[r2SCAN meta-GGA] β-LiNaO4S (P31c, #159): theoretical direct band gap = 6.51 eV
[HSE06 hybrid DFT] BrHgI (P4_2mc, #105): theoretical energy gap = 2.08 eV; vs experiment: BrHgI (alloy, Cmc21): band gap 2.7 eV (approximate absorption edge from UV-vis diffuse reflectance)
[Stillinger-Weber (force field)] HgZnSe2 (P3m1), -2% uniaxial strain along [0001]: lowest q = 0 optical phonon frequency ν_opt (minus sign if imaginary) = 57.03 1/cm
[GGA-PBEsol] CGe2Si (P-4m2, #115): N(E) within ~0.2 eV of E_F = 0.069 states/eV per atom, Voigt–Reuss–Hill shear modulus = 74.59 GPa, Young's modulus (Voigt–Reuss–Hill average) = 182.8 GPa, elastic stiffness constant C11 = 200.3 GPa, elastic stiffness constant C12 = 55.65 GPa, elastic stiffness constant C13 = 70.84 GPa
[r2SCAN meta-GGA] O3PbTe (P4_1, #76): mass density = 7.36 g cm⁻³, ΔE vs. competing phases = -10 meV atom⁻¹, cohesive energy per atom = 3.94 eV per atom; vs experiment: O3PbTe (matthiasweilite, triclinic, P-1): density 7.314 g/cm³ (X-ray density)
[GGA-PBEsol] AgNO3 (R-3c), on the lattice of NaNO3: average nearest-neighbor distance = 1.492 Å, average of the 6 shortest interatomic distances from the Ag site = 2.391 Å
[r2SCAN meta-GGA] B2HfMo (Amm2, #38): theoretical energy gap = 0.00 eV
[r2SCAN meta-GGA] Ta3Co2Ge3C (P63/mcm): mass density = 12.23 g cm⁻³, ΔE vs. competing phases = 217 meV atom⁻¹, cohesive energy per atom = 6.09 eV per atom, DOS(E_F) = 0.26 per eV per atom